Computed values

compound, symmetry, system, expt., theory, cell volume per atom [A^3/atom]
Mg8Ta3NbN12, P1, -, -, DFT-r2SCAN, 10
Ba4SbCl5, Immm, -, -, r²SCAN+D3(BJ)-ATM, 38
AgBi2SbO6, Pc, -, -, r²SCAN+rVV10, 14
tantalum(V) nitride, Cmcm, -, volume 12.73 Å³/atom (diffraction), PBE0+SOC, 13
Pr3TiSb5, P63/mcm, -, "volume 26.33 Å³/atom (295 K, diffraction)", r²SCAN+rVV10, 27
KGaGeTe3, Cmcm, -, -, r²SCAN+rVV10, 31
Sc2Au3P4, Cm, -, -, r²SCAN+rVV10, 21
Remeika phase La3Ru4Sn13, -, -, -, DFT-r2SCAN, 24
SnBi4S7, P-3m1, -2.4% strain applied along the [11-20] axis, -, vdW-DF2, 29
Rb6O, Cmmm, -, -, optB86b-vdW, 60
cohenite (iron carbide), -, -, "volume 9.66 Å³/atom (40 K, diffraction)", DFT-r2SCAN, 10
Sn(Se0.8705Te0.1295)2, P-3m1, random substitutional alloy, -, r²SCAN+rVV10, 27
Cd2SnSSe2, P-3m1, -, -, DFT-PBEsol, 23
SnPtO4, I41md, -, -, MACE-MPA-0 (machine-learned potential), 12
LaPd4P2, P42/mnm, -, -, DFT-r2SCAN, 17
BaMnSO, P21/m, -, -, DFT-HSE06, 20